Computed values

BaMnIrP₂ in I4̄m2 was studied in r2SCAN meta-GGA, where its Fermi-level density of states equals 0.29 per eV per atom.
CdI2-type SiS2 in P-3m1 (+0.5% uniaxial strain along [11-20]) was studied in r2SCAN+D3(BJ), where its volume per atom equals 18 Å³/atom. In the lab, unstrained SiS2 (I-42d) shows a volume of 21.34 Å³/atom (diffraction).
Within r2SCAN+rVV10, the NiGe(111)–TiN(001) interface is found to have a work of separation of 1.42 J/m², a work of adhesion (lesser of the work of separation and twice the metal surface energy) of 1.42 J/m², a contact angle of 102 degrees and an interface spacing of 1.95 Å.
Rh₂IrAl₃ in P4/mmm was studied in r2SCAN meta-GGA, where its elastic stiffness C11 equals 378 GPa, its elastic stiffness C12 equals 150 GPa, its elastic stiffness C13 equals 154 GPa, its elastic stiffness C33 equals 374 GPa, its elastic stiffness C44 equals 129 GPa and its elastic stiffness C66 equals 129 GPa.
Within optB86b-vdW, orpiment (As2S3) in P21/c is found to have a longitudinal velocity of sound of 3.37 km s⁻¹, a transverse sound velocity of 2.04 km s⁻¹ and a θ_D of 219 K. Experiment gives As2S3 (amorphous) a longitudinal speed of sound of 2.6 km/s (298 K), a transverse speed of sound of 1.49 km/s (290 K) and a Debye temperature of 450 K (calorimetric, glass, from Cp-T curves up to Tg, ±50 K, heat capacity curves).
Within r2SCAN meta-GGA, GaAl2BN4 in I-42m (at 6 GPa) is found to have a lowest optical phonon frequency at Γ (imaginary shown as negative) of 274.8 cm⁻¹, an average lattice thermal conductivity at 300 K of 91.14 W/m·K, a κ_ph(300 K) perpendicular to the c axis of 97.19 W/m·K, a c-axis lattice thermal conductivity at 300 K of 79.05 W/m·K and a mean phonon thermal conductivity κ_ph at 300 K, excluding phonon-isotope scattering of 95.92 W/m·K.
Within r2SCAN meta-GGA, BaCuAl₆ in P4/mmm is found to have a shear modulus of elasticity of 46.0 GPa, a modulus of elasticity of 112 GPa, a Poisson's ratio (μ) of 0.22, a mass density of 3.70 g/cm³, a bulk modulus −V(∂P/∂V) of 65.7 GPa and a universal elastic anisotropy index of 0.11.
Within r2SCAN meta-GGA, CsBeUN₃ in P2₁/m is found to have an electric field gradient (EFG) V_zz at cesium nuclei of -15.2 ×10²¹ V/m², a η_Q(Cs) of 0.13, an unsigned quadrupole coupling constant (QCC) of Cs of 1.26 MHz, a highest-frequency Cs NQR line of 0.270 MHz, an electric field gradient (EFG) V_zz at beryllium nuclei of -0.65 ×10²¹ V/m² and a η_Q(Be) of 0.30.
Within HSE06 hybrid DFT, Lu₃GaAlN₅ in I4mm is found to have a lowest optical phonon frequency at Γ (imaginary shown as negative) of -253.5 cm⁻¹.
scandium orthoniobate in Pnc2 was studied in r2SCAN + SOC, where its valence-band spin splitting equals 0.00 meV, its magnitude of the conduction-band spin splitting equals 13 meV and its linear spin-splitting coefficient of the conduction band equals 0.07 eV Å.
a Mg(0001) (P6₃/mmc)/VTc(111) (Pm3̄m) stack was studied in r2SCAN+rVV10, where its work of separation equals 2.91 J/m², its minimum interfacial distance equals 2.65 Å and its junction contact potential equals -0.29 eV.
Within r2SCAN meta-GGA, CuBSeS in Cc is found to have a formation energy from the elements of -0.3 eV per atom.
Within r2SCAN+rVV10, molybdenum(IV) telluride in C2/m is found to have a Fermi-level density of states of 0.24 per eV per atom.
NaCaBr₂Cl in Cmcm was studied in HSE06 hybrid DFT, where its calculated minimum direct band gap equals 5.55 eV and its calculated band gap including spin-orbit coupling equals 5.49 eV.
F on O's site in CaBi2O4 in C2/c (site 8f at 0.1 0.06 0.28, in the growth that favours it most) was studied in r2SCAN with HSE06 band edges, where its defect formation energy at mid-gap equals -0.07 eV.
Within r2SCAN+U, Sc₆PuO₁₂ in R3̄ is found to have a magnetic moment per atom of 0.1 μB per atom.
Within r2SCAN meta-GGA, Zr₂IrPt in Amm2 is found to have a bulk modulus of 181 GPa.
Within HSE06+D3, Ag₂InGaPo₄ in I4̄ is found to have a volume per atom of 34 Å³/atom.
Within r2SCAN meta-GGA, PdAl₂ in Fm3̄m is found to have a perceptual lightness L* of 94, a CIE 1976 a* coordinate of -10, a colour coordinate b* of 35 and a CIELAB chroma C* of 37.
MnP-type PtGe in Pnma was studied in r2SCAN meta-GGA, where its volume per atom equals 16 Å³/atom. When it is measured, the volume is 16.14 Å³/atom (diffraction).
Within PET-MAD-S 1.6 (machine-learned potential), Ag2ZnSiS2Se2 in C2 is found to have a Voigt–Reuss–Hill shear modulus of 18.65 GPa, an E_VRH of 50.51 GPa, a ν_VRH of 0.354, a speed of sound (longitudinal, polycrystalline) of 4.085 km s⁻¹, a v_t (polycrystal) of 1.941 km s⁻¹ and a Debye temperature Θ_D from the average sound velocity of 231.1 K.
CaGdCuSe₂S in Cmcm was studied in HSE06 hybrid DFT, where its calculated E_gap equals 1.8 eV.
Within r2SCAN meta-GGA, NaAcF₄ in P4/mmm is found to have an electron mass m* in the basal (ab) plane of 0.50 m_0 and an electron mass parallel to the c-axis of 0.60 m_0.
Within r2SCAN meta-GGA, V₄W₅Mo₂ in C2/m is found to have a ρ × λ (worst axis) of 13.2 ×10⁻¹⁶ Ω m².